{"formula": "Dy2CuB8O16 (P21/c, Z = 2, diffraction)", "source": "measured", "unit-cell volume": "533.2 Å³, or 9.87 Å³ per atom"}
{"formula": "Au3F8 (P21/c, Z = 2, diffraction)", "source": "measured", "unit-cell volume": "323.7 Å³, or 14.71 Å³ per atom"}
{"formula": "Pr4PClO8 (Pmn21, Z = 2, 293 K, diffraction)", "source": "measured", "unit-cell volume": "445.7 Å³, or 15.92 Å³ per atom"}
{"formula": "Ag3AsS3 (R3c, hexagonal axes, Z = 6, 35 K, diffraction)", "source": "measured", "unit-cell volume": "874.8 Å³, or 20.83 Å³ per atom"}
{"formula": "Li4SrN2 (I41/amd, 28 atoms per cell)", "source": "measured", "unit-cell volume": "395 Å³, or 14.11 Å³ per atom"}
{"formula": "KClO4 (cubic KClO4 type, F-43m, Z = 4, form stable above 295 C)", "source": "measured", "unit-cell volume": "416.8 Å³, or 17.37 Å³ per atom"}
{"formula": "Fe4Ta2O9 (trigonal corundum-derived, P-3c1, Z = 2, 296 K, powder XRD)", "source": "measured", "unit-cell volume": "337.5 Å³, or 11.25 Å³ per atom"}
{"formula": "NHS (Pnma, Z = 16, diffraction)", "source": "measured", "unit-cell volume": "639.4 Å³, or 13.32 Å³ per atom"}